Calculated properties

LaTiSi [P4/nmm]
functional: DFT-HSE06
average DOS within approximately ±0.2 eV of the Fermi level: 0.906 states/eV per atom

Cu3GaSe4 [I-42m]
functional: DFT-r2SCAN
interband imaginary permittivity ε″ at 3 eV: 2.4
interband imaginary permittivity ε″ at 5 eV: 6.8

MgCd2S3 [P-3m1], biaxially strained by +4.5% in the (0001) plane
functional: r²SCAN+D3(BJ)
minimum optical phonon frequency ω_min at the Γ point (imaginary modes negative): 75.35 cm-1
average ε_∞: 6.752
n_∞ (orientational average): 2.598

IrPTe [Pbca]
functional: DFT-r2SCAN
average Bader charge of Ir: -0.22 e
average Bader charge of P: 0.00 e
average Bader charge of Te: 0.21 e

CaP7 [P21/c]
functional: HSE06+SOC
Seebeck coefficient S of the undoped material in its most conductive direction at 900 K: -216 uV/K
900 K undoped thermopower along the axis of second-highest σ: -135 uV/K
thermoelectric power of the undoped crystal along its least conducting principal axis at 900 K: -358 uV/K

HfMoS3Te [P3m1]
functional: rev-vdW-DF2
remark: doubtful: it includes the strain energy of another functional's geometry
enthalpy of formation: -1.05 eV atom⁻¹

MgRu2P2 [I4/mmm]
functional: DFT-r2SCAN
Bader volume averaged over Mg sites: 6.2 Å³
Bader volume averaged over Ru sites: 18.1 Å³
Bader volume averaged over P sites: 15.8 Å³

cubic ZnO2, at 300 kelvin
functional: DFT-r2SCAN
lattice thermal conductivity: 13 W/m·K
κ_L (isotopically pure): 13 W/m·K
lattice thermal conductivity including grain-boundary scattering (100 nm grains): 7.5 W/m·K
thermal diffusivity α (lattice only): 3.9 mm²/s
C_V: 3.32 MJ/(m³ K)
heat-capacity-weighted anharmonic phonon linewidth as a percentage of frequency: 2.3

KNa2Au3P2 [R-3m]
functional: DFT-r2SCAN
enthalpy of formation: -0.52 eV atom⁻¹

Ca3Ni6Ge2 [Im-3m]
functional: DFT-r2SCAN
average Bader charge of Ca: 1.26 e
average Bader charge of Ni: -0.44 e
average Bader charge of Ge: -0.48 e

F-43m GaP(110) on P21/c Ba2TiO4(10-1)
functional: r²SCAN+rVV10
work of separation per unit area: 0.968 J m-2
smallest cross-interface atomic separation: 1.89 Å
dipole-induced potential shift at the interface: 1.93 eV

AlP(110) with an Ag2GeO3(001) overlayer
functional: r²SCAN+rVV10
work of separation per unit area: 2.06 J m-2
smallest cross-interface atomic separation: 1.76 Å
dipole-induced potential shift at the interface: -0.46 eV

CuBr3 [P-1]
functional: r²SCAN+rVV10
shortest Cu–Br distance: 2.30 Å

wurtzite GaN, substitutional B on the Ga site next to Be in an interstitial position (B(Ga)–Be(i))
functional: DFT-HSE06
binding energy E_b (positive means attraction) for B(Ga)^{0} + Be(i)^{+2} → (B(Ga)-Be(i))^{+2}: 1.00 eV
binding energy E_b (positive means attraction) for B(Ga)^{0} + Be(i)^{+2} + 2 e⁻ → (B(Ga)-Be(i))^{0}: 1.65 eV

alpha-Al2O3 [R-3c], substitutional Zn on the Al site next to a vacancy on the Al sublattice (Zn(Al)–V(Al))
functional: DFT-HSE06
remark: Zn_Al–v_Al(+1) can rearrange into a lower defect; Zn_Al–v_Al(0) can rearrange into a lower defect; Zn_Al–v_Al can rearrange into a lower defect
(+1/0) donor level above the valence band: 0.82 eV
(+1/0) donor level below the conduction band: 7.29 eV

MoSi2 [P4/mmm], in the unit cell of FeSi2
functional: DFT (LDA)
minimum optical phonon frequency ω_min at the Γ point (imaginary modes negative): 234.4 cm-1

K2Se3 [Cmc21], at 300 kelvin
functional: r²SCAN+rVV10
3rd-order/2nd-order force ratio in percent for thermal displacements with classical statistics: 27
percent of heat-carrying phonon scattering due to four-phonon processes: 9
percent of lattice heat conduction due to interband phonon tunneling: 14

Cu7Ag [P4/mmm]
functional: DFT-r2SCAN
real permittivity ε′ at 633 nm: -11
optical dielectric constant (imaginary part, 633 nm): 7.6

Ni2Ge [P-62m]
functional: HISS+SOC
calculated E_gap: 0.00 eV

CoGeN2 [P63/mmc]
functional: DFT-HSE06
remark: without LO-TO splitting
top zone-centre optical mode: 755 cm-1

β-NbON, vacancy on the O sublattice (V(O))
functional: DFT-HSE06
remark: further charges may be stable
(+2/+1) double donor level above the valence band: 2.13 eV
(+2/+1) double donor level below the conduction band: 0.63 eV
(+1/0) donor level above the valence band: 2.41 eV
(+1/0) donor level below the conduction band: 0.35 eV

cubic SrTiO3 [Pm-3m], Sr vacancy
functional: DFT-HSE06
remark: The perfect crystal gains by a distortion that a defect or a carrier set off in the larger supercell, so it is probably unstable at 0 K, and these numbers are for the undistorted form
(+2/+1) double donor level above the valence band: 0.55 eV
(+2/+1) double donor level below the conduction band: 2.79 eV
(+1/−2) transition level above the valence band: 0.56 eV
(+1/−2) transition level below the conduction band: 2.77 eV

YPSe2S2 [P-1]
functional: r²SCAN+rVV10
constant-volume specific heat capacity at 298 K: 0.389 kJ/(kg K)

SrSn4 [Cmcm]
functional: DFT-r2SCAN
mean atomic volume: 29.0 Å^3/atom
expt.: volume 28.32 Å³/atom (293 K, diffraction)

BiRhO3 [R3c]
functional: DFT-r2SCAN
basal-plane hole effective mass: 1.7 m_e
effective hole mass along the crystallographic c axis: 1.5 m_e

TlDy2CuS4 [Cmcm]
functional: DFT-HSE06
remark: 4f levels left out
calculated E_g^dir: 2.14 eV
calculated band-gap energy (incl. SOC): 1.68 eV
calculated lowest direct bandgap including spin-orbit interaction: 2.12 eV

Co2PtSi4 [R-3m]
functional: DFT-r2SCAN
density of states at the Fermi level with spin-orbit coupling: 0.43 per eV per atom
cohesive energy with SOC: 5.13 eV atom⁻¹

Sc2SnC [P63/mmc]
functional: DFT-r2SCAN
remark: metallic, and in good metals electrons carry most of the heat
Pugh ratio (K/G): 1.47
longitudinal elastic wave velocity (v_l): 6.18 km/s
v_t: 3.69 km/s
Debye velocity: 4.09 km/s
Debye temperature θ_D: 462 K
minimum phonon thermal conductivity: 1.1 W/m·K

Li2GeAt4 [C2/m]
functional: r²SCAN+rVV10
electron effective mass: 0.23 m_e

Tl2NiIrO6 [C2/m]
functional: DFT-HSE06
calculated E_gap: 0.09 eV

B2 CaPd, (221) slab
functional: DFT-r2SCAN
work function: 3.02 eV

MgZn2-type CrBe2, at 300 kelvin
functional: DFT-r2SCAN
phonon frequency at which cumulative κ_lat reaches 50% of the total: 132 cm-1
phonon frequency at which cumulative κ_lat reaches 90% of the total: 222 cm-1